{"compound": "2H-AgGaO2", "space_group": "P63/mmc", "method": "PBEsol", "remark": "doubtful", "hole mass (harmonic mean over directions) [m_e]": 1.390}
{"compound": "NbW2ReS8", "space_group": "Pmm2", "system": "-0.8% uniaxial strain along [001]", "method": "PBEsol", "hole mass (harmonic mean over directions) [m_e]": 0.737}
{"compound": "orthorhombic In₂AlN₃", "space_group": "Imm2", "method": "PBEsol", "remark": "doubtful", "hole mass (harmonic mean over directions) [m_e]": 0.211}
{"compound": "rhombohedral InBPSb", "space_group": "R3m", "system": "ε_biax = +3% in the (0001) plane, all other strains zero", "method": "r2SCAN+rVV10", "hole mass (harmonic mean over directions) [m_e]": 0.126, "energy relative to the unstrained cell [meV/atom]": 21.01, "mean in-plane stress, positive in tension [GPa]": 4.896}
{"compound": "cubic SrF2", "space_group": "Fm-3m", "system": "+1.5% biaxial strain in the (110) plane", "method": "PBEsol", "remark": "doubtful", "hole mass (harmonic mean over directions) [m_e]": 2.142}
{"compound": "monoclinic SrSeS", "space_group": "Cc", "method": "PBE+D3(BJ)", "hole mass (harmonic mean over directions) [m_e]": 1.131}
{"compound": "GaAlP2", "space_group": "P-4m2", "system": "+1% biaxial strain in the (001) plane", "method": "WC", "hole mass (harmonic mean over directions) [m_e]": 0.298, "energy relative to the unstrained cell [meV/atom]": 1.657, "mean in-plane stress, positive in tension [GPa]": 1.256}
{"compound": "BeZnS2", "space_group": "P-4m2", "system": "+1% uniaxial strain along [100], other dimensions held", "method": "PW91", "hole mass (harmonic mean over directions) [m_e]": 0.447}
{"compound": "tetragonal ordered Mg₀.₅Hg₀.₅S", "space_group": "P4̄m2", "system": "(001) plane strained biaxially by -1%", "method": "PBE+D3", "hole mass (harmonic mean over directions) [m_e]": 0.390, "energy relative to the unstrained cell [meV/atom]": 0.566, "mean in-plane stress, positive in tension [GPa]": -0.377}
{"compound": "cubic Li₃Sb", "system": "applied [001]–[110] shear of +1.8%", "method": "LDA (VWN)", "hole mass (harmonic mean over directions) [m_e]": 0.274}
{"compound": "MoTe₂", "system": "nanosheet, -0.8% in-plane uniaxial strain perpendicular to the shortest lattice vector", "method": "PBEsol", "hole mass (harmonic mean over directions) [m_e]": 0.704, "energy relative to the unstrained cell [meV/atom]": 0.672, "uniaxial stress, positive in tension [N/m]": -0.718}
{"compound": "cubic Sn₂BiTaO₆", "space_group": "Fm3̄m", "method": "PBE", "hole mass (harmonic mean over directions) [m_e]": 0.327}
{"compound": "HgGa2Te4", "space_group": "I-4", "system": "on the lattice of HgIn2Te4", "method": "PBE", "hole mass (harmonic mean over directions) [m_e]": 0.173}
{"compound": "Ba2ZnN2", "space_group": "I4/mmm", "method": "PBE+D3(BJ)", "remark": "doubtful", "hole mass (harmonic mean over directions) [m_e]": 0.643}
{"compound": "O3-NaCoO₂", "space_group": "R3̄m", "method": "PBE", "hole mass (harmonic mean over directions) [m_e]": 3.764}
{"compound": "ScAlNAs", "space_group": "P3m1", "method": "PW91", "hole mass (harmonic mean over directions) [m_e]": 0.306}
{"compound": "2H-Si", "experiment": "Si (Fd-3m): hole mass 0.54 m_e", "method": "rSCAN", "hole mass (harmonic mean over directions) [m_e]": 0.250}
{"compound": "trigonal HfSiC₂", "space_group": "P3m1", "system": "+2% [11̄00] uniaxial strain", "method": "PBEsol", "remark": "doubtful", "hole mass (harmonic mean over directions) [m_e]": 1.648}
{"compound": "AgCrS2", "space_group": "R-3m", "system": "on the lattice of AuCrS2", "experiment": "AgCrS2 (R3m): ordered moment 2.66 μB (for Cr, at 1.5 K, by neutron diffraction, on a powder)", "method": "PBEsol", "hole mass (harmonic mean over directions) [m_e]": 2.297, "largest spin moment on one atom [μB]": 2.774}
{"compound": "zinc-blende GaP", "space_group": "F-43m", "system": "+1.5% biaxial strain in the (001) plane", "experiment": "unstrained GaP (zincblende, F-43m): hole mass 0.5 m_e (300 K)", "method": "rSCAN", "hole mass (harmonic mean over directions) [m_e]": 0.214, "energy relative to the unstrained cell [meV/atom]": 4.176, "mean in-plane stress, positive in tension [GPa]": 2.153}
{"compound": "orthorhombic BaCl₂", "space_group": "Pnma", "method": "LDA", "remark": "doubtful", "hole mass (harmonic mean over directions) [m_e]": 1.220}
{"compound": "monoclinic HfPtS₄", "space_group": "P2/m", "system": "-1.5% [001] uniaxial strain", "method": "PBE+D3(BJ)", "hole mass (harmonic mean over directions) [m_e]": 0.553, "energy relative to the unstrained cell [meV/atom]": 1.356, "uniaxial stress, positive in tension [GPa]": -1.405}
{"compound": "rhombohedral GaInO₃", "space_group": "R32", "system": "-0.75% [0001] uniaxial strain", "method": "PBEsol", "remark": "doubtful", "hole mass (harmonic mean over directions) [m_e]": 2.499}
{"compound": "beta-cristobalite SiO₂", "space_group": "I4̄2d", "system": "-1% [001] uniaxial strain", "method": "PBEsol", "hole mass (harmonic mean over directions) [m_e]": 3.123, "energy relative to the unstrained cell [meV/atom]": 0.416, "uniaxial stress, positive in tension [GPa]": -0.721}